First-principles data

Crystal, Symmetry, Case, Theory, Remark, Result, measured
C8H9FN2O3, "P-1, triclinic", -, LDA, doubtful, hole mass (harmonic mean over directions) 2.909 m_e, -
BiF3, "P6_3/mmc, hexagonal", -, PBEsol, doubtful, hole mass (harmonic mean over directions) 1.934 m_e, -
Ni2SiO4, Fd-3m, +3% biaxial strain in the (001) plane, r²SCAN, -, "hole mass (harmonic mean over directions) 1.319 m_e; largest spin moment on one atom 1.670 μB; mean in-plane stress, positive in tension 10.45 GPa", "unstrained Ni2SiO4 (Pnma): ordered moment = 2.03 μB (for Ni, 2 K, neutron powder diffraction)"
TlMgRhI6, P312, -, r²SCAN, -, hole mass (harmonic mean over directions) 2.680 m_e, -
BaScAgSe3, "P2_1/m, monoclinic", +1.6% biaxial strain parallel to (001), r²SCAN, -, "hole mass (harmonic mean over directions) 0.568 m_e; energy relative to the unstrained cell 3.005 meV/atom; mean in-plane stress, positive in tension 1.212 GPa", -
CaZn4Se4Te, Imm2, -, WC, -, hole mass (harmonic mean over directions) 0.671 m_e, -
Cs2MgI3Cl, "Immm, orthorhombic", -, r²SCAN, doubtful, hole mass (harmonic mean over directions) 4.234 m_e, -
NaBaSrO6I, "F-43m, cubic", -, MN12-L, doubtful, hole mass (harmonic mean over directions) 1.620 m_e, -
Ti2Fe3Sb2, "R3m, rhombohedral", -, PBEsol, -, hole mass (harmonic mean over directions) 0.882 m_e; shear modulus (Hill average) 100.5 GPa; Young's modulus (Hill average) 255.3 GPa; elastic constant C11 323.4 GPa; elastic constant C12 122.2 GPa, -
Cs2BaCd2Se4, "C2/m, monoclinic", -, r²SCAN, doubtful, hole mass (harmonic mean over directions) 1.119 m_e, -
TiSHI, "R3m, rhombohedral", -, rVV10, -, hole mass (harmonic mean over directions) 2.177 m_e; shear modulus (Hill average) 23.66 GPa; Young's modulus (Hill average) 60.82 GPa; elastic constant C11 143.2 GPa; elastic constant C12 46.64 GPa, -
Cs2NiBr5, "P4/mmm, tetragonal", -, PBEsol, doubtful: the gap is so narrow that the bands may be inverted, hole mass (harmonic mean over directions) 0.244 m_e, -
SnCl3Br, "Pmn2_1, orthorhombic", external pressure of 2 GPa, LDA, -, hole mass (harmonic mean over directions) 1.548 m_e, -
SrLaInO4, "I4mm, tetragonal", -, r²SCAN, -, hole mass (harmonic mean over directions) 0.710 m_e, -
Fr2MnCdBrCl5, "Cm, monoclinic", -, SCAN+rVV10, doubtful, hole mass (harmonic mean over directions) 6.753 m_e, -
Cs2TlPO4, Imm2, -, mTASK, doubtful, hole mass (harmonic mean over directions) 3.729 m_e, -
NiSeBr, "C2/m, monoclinic", cell parameters taken from PdSeBr, r²SCAN+rVV10, doubtful, hole mass (harmonic mean over directions) 1.083 m_e, -
Ag2SI4, "I4/m, tetragonal", -, optB88-vdW, -, hole mass (harmonic mean over directions) 1.213 m_e; shear modulus (Hill average) 7.87 GPa; Young's modulus (Hill average) 20.39 GPa; elastic constant C11 31.90 GPa; elastic constant C12 6.47 GPa, -
AgZnVS4, I-4, -, BLYP, doubtful: the gap is so narrow that the bands may be inverted, hole mass (harmonic mean over directions) 0.936 m_e, -
LiNbIrIn, "F-43m, cubic", -, BEEF-vdW, -, hole mass (harmonic mean over directions) 0.261 m_e, -
Ce2HfO6, P-3m1, -, PBEsol, -, hole mass (harmonic mean over directions) 1.843 m_e, -
C4Br2F6Te, "C2/c, monoclinic", external pressure of 6 GPa, vdW-DF2, -, hole mass (harmonic mean over directions) 1.474 m_e, -
CaInO6I, "P312, trigonal", -, r²SCAN, -, hole mass (harmonic mean over directions) 4.292 m_e, -
K4Au2PBi, Amm2, +2% uniaxial strain along [100], PBEsol, doubtful, hole mass (harmonic mean over directions) 1.097 m_e, -
Mg3ZnS2Te2, Pmm2, -, OFR2, doubtful, hole mass (harmonic mean over directions) 0.756 m_e, -
y-Y2Si2O7, -, [001]–[010] shear strain: +4.5%, PBEsol, -, hole mass (harmonic mean over directions) 4.369 m_e; energy relative to the unstrained cell 6.369 meV/atom; shear stress 3.536 GPa, -
cubic SrTiO3, -, -, HSE06, doubtful, hole mass (harmonic mean over directions) 1.100 m_e, -
NaLi4NBr2, "R-3m, rhombohedral", -, r²SCAN, -, hole mass (harmonic mean over directions) 1.147 m_e, -
Cd2Mg6S5Te3, "P3m1, trigonal", -, TASK, -, hole mass (harmonic mean over directions) 0.419 m_e, -
Cs2CuBrCl6, "I4/mmm, tetragonal", [001]–[100] shear strain: +3%, PBEsol, -, hole mass (harmonic mean over directions) 0.661 m_e; energy relative to the unstrained cell 0.387 meV/atom; shear stress 0.142 GPa, -
Ca2Cu2ZnO2S2, "I4/mmm, tetragonal", +3% biaxial strain parallel to (100), PBEsol, -, "hole mass (harmonic mean over directions) 0.700 m_e; energy relative to the unstrained cell 11.93 meV/atom; mean in-plane stress, positive in tension 4.394 GPa", -
C9H11ClN2O, P-1, at 2 GPa, SCAN+rVV10, doubtful, hole mass (harmonic mean over directions) 1.636 m_e, -